crystal, symmetry, case, measured, theory, result
orthorhombic Sr2OIBr, "Ima2, #46", -1.5% biaxial strain in the (100) plane, -, r2SCAN, a 6.434 Å; unit cell dimension b 12.32 Å; c-axis lattice parameter 7.478 Å; theoretical density 4.461 g/cm3; nearest-neighbor distance averaged over all atoms 2.705 Å; shortest Br–X distance (X in the first shell) 3.130 Å
cubic AlFeRuTa, "F-43m, #216", -, -, r2SCAN, a 6.023 Å; theoretical density 11.09 g/cm3; nearest-neighbor distance averaged over all atoms 2.608 Å; shortest interatomic distance 2.608 Å
trigonal AlHgSCl, "P3m1, #156", "Au atom occupying a Hg lattice site (AuHg), 1 in 9", -, rVV10, a 3.630 Å; c-axis lattice parameter 9.343 Å; average distance from the impurity site to the 12 nearest atoms 3.627 Å; ΔV/V (per-atom volumes) 1.308 %
tetragonal Hf4GeSi, "P4/mcc, #124", "Ti atom occupying a Hf lattice site (TiHf), 1 in 16", -, r2SCAN, a 6.557 Å; c-axis lattice parameter 5.216 Å; average distance from the impurity site to the 15 nearest atoms 3.161 Å; ΔV/V (per-atom volumes) -0.908 %
Mn2Mo3O8, P63mc, -, "a = 5.801, c = 10.273 Å (298 K, X-ray powder diffraction)", revPBE, a 5.851 Å; c-axis lattice parameter 10.388 Å
cubic Sn3Ce, "Pm-3m, #221", -, a = 4.71 Å (L1_2), vdW-DF2, a 4.950 Å
aragonite-type strontium carbonate, -, -, "a = 5.997, b = 5.09, c = 8.358 Å (diffraction, on the paper's own axes)", vdW-DF2, a 6.165 Å; unit cell dimension b 5.210 Å; c-axis lattice parameter 8.543 Å
monoclinic InAg6Ni3Sb, "Cm, #8", +1% uniaxial strain along [010], -, r2SCAN, a 8.599 Å; unit cell dimension b 4.102 Å; c-axis lattice parameter 10.61 Å; theoretical density 9.891 g/cm3; nearest-neighbor distance averaged over all atoms 2.736 Å; shortest Ni–X distance (X in the first shell) 2.721 Å
monoclinic RuOsP4, "P2/m, #10", "Co atom occupying a Ru lattice site (CoRu), 1 in 8", -, HSE06, a 5.074 Å; unit cell dimension b 2.888 Å; c-axis lattice parameter 5.871 Å; average distance from the impurity site to the 6 nearest atoms 2.301 Å; ΔV/V (per-atom volumes) -0.470 %
Be3Al2Si6O18 beryl, -, -, "a = 9.21, c = 9.17 Å (beryl, emerald variety)", PBEsol, a 9.239 Å; c-axis lattice parameter 9.244 Å
LiScAuAl, F-43m, -, -, r2SCAN, a 6.403 Å; theoretical density 6.981 g/cm3; nearest-neighbor distance averaged over all atoms 2.772 Å
orthorhombic W2TaHfSi2, "Fmm2, #42", -, -, r2SCAN, a 5.057 Å; unit cell dimension b 8.725 Å; c-axis lattice parameter 8.492 Å; theoretical density 13.89 g/cm3; nearest-neighbor distance averaged over all atoms 2.580 Å
monoclinic BiScO3, "Cc, #9", -, -, PBEsol, a 9.835 Å; unit cell dimension b 5.783 Å; c-axis lattice parameter 10.02 Å; theoretical density 7.422 g/cm3; nearest-neighbor distance averaged over all atoms 2.107 Å; lattice parameter β (conventional cell) 108.5 °
monoclinic Sn2Pb3S5, "C2/m, #12", "As atom occupying a S lattice site (AsS) (next to 6 Pb), 1 in 15", -, r2SCAN, a 7.243 Å; unit cell dimension b 20.96 Å; c-axis lattice parameter 4.163 Å; average distance from the impurity site to the 6 nearest atoms 2.934 Å; ΔV/V (per-atom volumes) -0.246 %
Hf3Zr2Ti2N7, C2/m, "Fe substituting for Ti, 25% Fe", -, PBEsol, a 9.951 Å; unit cell dimension b 4.457 Å; c-axis lattice parameter 7.025 Å; average distance from the impurity site to the 6 nearest atoms 2.259 Å; ΔV/V (per-atom volumes) 0.170 %
SrAl4O7, C2/c, "Se substituting for Al (site 1 of 2), 1 in 8", -, HSE06, a 13.34 Å; unit cell dimension b 9.125 Å; c-axis lattice parameter 5.471 Å; average distance from the impurity site to the 4 nearest atoms 2.049 Å; ΔV/V (per-atom volumes) 1.505 %
tetragonal Zn4Pd3Mn, "P4/mmm, #123", -, -, r2SCAN, a 3.138 Å; c-axis lattice parameter 11.46 Å; theoretical density 9.348 g/cm3; nearest-neighbor distance averaged over all atoms 2.629 Å; average distance from Mn to its 14 nearest neighbors 2.816 Å
tetragonal RuMgAs, "P4/nmm, #129", "Co atom occupying a Ru lattice site (CoRu), 1 in 8", -, r2SCAN, a 4.105 Å; c-axis lattice parameter 5.961 Å; average distance from the impurity site to the 12 nearest atoms 2.689 Å; ΔV/V (per-atom volumes) -1.382 %
A15 Nb3Sn, Pm-3n, -, "a = 5.29 Å (A15, annealed at 1200 C)", HSE06+D3, a 5.197 Å
monoclinic SnSi6C, "Cm, #8", -, -, r2SCAN, a 12.30 Å; unit cell dimension b 3.711 Å; c-axis lattice parameter 6.595 Å; theoretical density 3.350 g/cm3; nearest-neighbor distance averaged over all atoms 2.168 Å; lattice parameter β (conventional cell) 99.66 °
rhombohedral MoY3O6, "R-3, #148", "Nb atom occupying a Mo lattice site (NbMo) (site 2 of 2), 1 in 4", -, r2SCAN, a 9.508 Å; c-axis lattice parameter 10.86 Å; average distance from the impurity site to the 6 nearest atoms 2.180 Å; ΔV/V (per-atom volumes) 0.240 %
orthorhombic PbCdCs2, "Cmcm, #63", -, -, HSE06, a 12.24 Å; unit cell dimension b 8.955 Å; c-axis lattice parameter 7.171 Å
beta-As2Te3, R-3m, -4.5% uniaxial strain along [0001], "unstrained As2Te3 (C2/m): density = 6 g/cm³ (300 K); unstrained As2Te3 (R-3m): a = 4.047, c = 29.492 Å (300 K, powder diffraction)", r2SCAN+D3(BJ), a 4.086 Å; c-axis lattice parameter 28.35 Å; theoretical density 6.473 g/cm3; nearest-neighbor distance averaged over all atoms 2.859 Å; shortest As–X distance (X in the first shell) 2.832 Å; longest As bond length in the first coordination shell 2.968 Å
cubic AgSr2As, "Fm-3m, #225", -, -, r2SCAN, a 7.663 Å; theoretical density 5.285 g/cm3; nearest-neighbor distance averaged over all atoms 3.318 Å